DFT results

With r2SCAN, we obtain for Mg₂PdZn₅ (I4/mmm) an energy above hull of 112 meV/atom, a cohesive energy of 2.06 eV/atom, a states at Fermi level of 0.29 per eV per atom, an unenhanced Sommerfeld coefficient of 5.52 mJ/(mol K²) and a density of 6.57 g/cm³.
Calculations on RbCaRu₂O₈ (P3̄m1) with r2SCAN yield an energy above hull of 66 meV/atom, a cohesive energy of 4.64 eV/atom, a states at Fermi level of 0.71 per eV per atom, an unenhanced Sommerfeld coefficient of 20.0 mJ/(mol K²) and a density of 3.20 g/cm³.
Calculations on a-Ni₇₀B₃₀ with r2SCAN (remark: a learned potential made the glass) yield a states at Fermi level of 0.55 per eV per atom and a bare Sommerfeld coefficient of 1.6 ×10⁻⁴ k_B/K per atom.
Calculations on Ca₃Ga₅ (Cmcm) with r2SCAN yield an isochoric heat capacity (50 K) of 63.2 J/(mol K), an isochoric heat capacity (100 K) of 139.2 J/(mol K), an isochoric heat capacity (200 K) of 180.8 J/(mol K), an isochoric heat capacity (298 K) of 191.2 J/(mol K), an isochoric heat capacity (600 K) of 197.6 J/(mol K) and an isochoric heat capacity (1000 K) of 198.4 J/(mol K).
With a learned potential, harmonic, on a structure that the potential relaxed and DFT didn't, we obtain for CsLi₃TiS₄ (R3m) a ratio of the lowest phonon gap's upper edge to its lower (1 if there is no gap) by a learned potential of 1.21, a zero-point energy by a learned potential of 41.0 meV per atom and a vibrational entropy at 298 K by a learned potential of 273.6 J/(mol K).
With PET-OMAD-S (machine-learned potential), we obtain for WNi₂ (P6/mmm) a lowest optical phonon at the zone centre (negative if imaginary) of 114.7 cm⁻¹, a mean linear thermal expansion coefficient at 300 K of 6.270 10⁻⁶/K, a thermal expansion coefficient across the c axis at 300 K of 5.986 10⁻⁶/K, a thermal expansion coefficient along the c axis at 300 K of 6.837 10⁻⁶/K, a mean Grüneisen parameter at 300 K of 1.554 and a heat capacity at constant pressure at 300 K of 69.75 J/(mol K).
With r2SCAN, we obtain for CuCrSnS₄ (Imma) an isochoric heat capacity (50 K) of 32.2 J/(mol K), an isochoric heat capacity (100 K) of 83.3 J/(mol K), an isochoric heat capacity (200 K) of 138.6 J/(mol K), an isochoric heat capacity (298 K) of 156.1 J/(mol K), an isochoric heat capacity (600 K) of 170.1 J/(mol K) and an isochoric heat capacity (1000 K) of 172.9 J/(mol K).
Calculations on WNi2Ag (P4/mmm) with PBEsol+DMFT yield an electronic heat capacity coefficient γ of 7.016 mJ/(mol K²).
With r2SCAN+rVV10, we obtain for Ba₃Se₂S (C2/c) an isochoric heat capacity (50 K) of 73.8 J/(mol K), an isochoric heat capacity (100 K) of 120.6 J/(mol K), an isochoric heat capacity (200 K) of 141.6 J/(mol K), an isochoric heat capacity (298 K) of 145.8 J/(mol K), an isochoric heat capacity (600 K) of 148.8 J/(mol K) and an isochoric heat capacity (1000 K) of 149.4 J/(mol K).
With PBEsol+DMFT, we obtain for TiGe (P4/mmm) an electronic heat capacity coefficient γ of 3.044 mJ/(mol K²).
Calculations on YbH₂P₂O₇ (C2/c) with r2SCAN yield an energy above hull of 66 meV/atom, a cohesive energy of 5.06 eV/atom, a states at Fermi level of 0.08 per eV per atom, an unenhanced Sommerfeld coefficient of 2.3 mJ/(mol K²), a density of 3.97 g/cm³ and a formation energy with spin-orbit coupling of -2.266 eV/atom.
Calculations on Mn2As3P5 (P1) with PBEsol+DMFT yield an electronic heat capacity coefficient γ of 2.10 mJ/(mol K²).
With r2SCAN, we obtain for HfTi₂Rh₅ (Pbam) an energy above hull of 70 meV/atom, a cohesive energy of 6.18 eV/atom, a states at Fermi level of 0.46 per eV per atom, an unenhanced Sommerfeld coefficient of 8.64 mJ/(mol K²), a density of 10.89 g/cm³ and a formation energy with spin-orbit coupling of -0.817 eV/atom.
With r2SCAN, we obtain for LiO2 (P21/c) an energy above hull of 78 meV/atom, a cohesive energy of 3.37 eV/atom, a states at Fermi level of 0.08 per eV per atom, an unenhanced Sommerfeld coefficient of 0.60 mJ/(mol K²) and a density of 2.07 g/cm³.
With r2SCAN, we obtain for La₈CuGa₂ (C2/m) an energy above hull of 18 meV/atom, a cohesive energy of 4.02 eV/atom, a states at Fermi level of 0.87 per eV per atom, an unenhanced Sommerfeld coefficient of 22.7 mJ/(mol K²) and a density of 6.55 g/cm³.
Calculations on CdO (Pm-3n) with PBEsol yield a lowest optical phonon at the zone centre (negative if imaginary) of 49.69 cm⁻¹, a mean linear thermal expansion coefficient at 300 K of -0.072 10⁻⁶/K, a mean Grüneisen parameter at 300 K of -0.010, a heat capacity at constant pressure at 300 K of 42.76 J/(mol K) and an entropy at 298.15 K of 59.82 J/(mol K). Experiment gives CdO (Fm-3m) a heat capacity of 43.43 J/(mol K) and a standard entropy of 54.8 J/(mol K) (298.15 K, evaluated compilation). Experiment gives CdO (NaCl type, Fm-3m) a linear thermal expansion coefficient of 14 10⁻⁶/K (300 to 770 K, dilatometer).
Calculations on lime (calcium oxide) (CaO) with PBEsol yield a mean linear thermal expansion coefficient at 300 K of 11.82 10⁻⁶/K, a mean Grüneisen parameter at 300 K of 1.599, a heat capacity at constant pressure at 300 K of 42.86 J/(mol K) and an entropy at 298.15 K of 40.08 J/(mol K). Experiment gives it a linear thermal expansion coefficient of 13 10⁻⁶/K (ceramic, 298 to 673 K, 96.3% dense), a Grüneisen parameter of 1.35 (300 K), a heat capacity of 42.8 J/(mol K) and a standard entropy of 9.5 cal/(mol K) (298 K, heat capacity measurements).
With PBEsol+DMFT, we obtain for NiZn₅ (R32) an electronic heat capacity coefficient γ of 4.896 mJ/(mol K²).
With r2SCAN, harmonic, at constant volume, we obtain for Sc₈As₄S₃ (C2/m) a harmonic heat capacity at 298 K by r2SCAN of 344 J/(mol K).
With r2SCAN, we obtain for SrHg2Sn2 (C2/m) an energy above hull of 0.0 meV/atom, a cohesive energy of 2.25 eV/atom, a states at Fermi level of 0.20 per eV per atom, an unenhanced Sommerfeld coefficient of 2.35 mJ/(mol K²), a density of 8.51 g/cm³ and a formation energy with spin-orbit coupling of -0.428 eV/atom.
Calculations on Am5Tc2O12 (C2/m) with r2SCAN yield an energy above hull of 2 meV/atom, a cohesive energy of 5.83 eV/atom, a states at Fermi level of 0.41 per eV per atom, an unenhanced Sommerfeld coefficient of 18.1 mJ/(mol K²), a density of 10.04 g/cm³ and a formation energy with spin-orbit coupling of -2.830 eV/atom.
With PBEsol+DMFT, we obtain for TiNiCo₂ (P4/mmm) (at 2.5 GPa) an electronic heat capacity coefficient γ of 18.468 mJ/(mol K²).
Calculations on Sr2Gd2Ge2O (I4/mmm) with r2SCAN yield an energy above hull of 0.0 meV/atom, a cohesive energy of 4.68 eV/atom, a states at Fermi level of 0.10 per eV per atom, an unenhanced Sommerfeld coefficient of 1.68 mJ/(mol K²) and a density of 5.92 g/cm³.
With r2SCAN, we obtain for Hf₅Si₃N (P6₃/mcm) an energy above hull of 0.0 meV/atom, a cohesive energy of 6.72 eV/atom, a states at Fermi level of 0.30 per eV per atom, an unenhanced Sommerfeld coefficient of 6.39 mJ/(mol K²), a density of 11.3 g/cm³ and a formation energy with spin-orbit coupling of -1.102 eV/atom.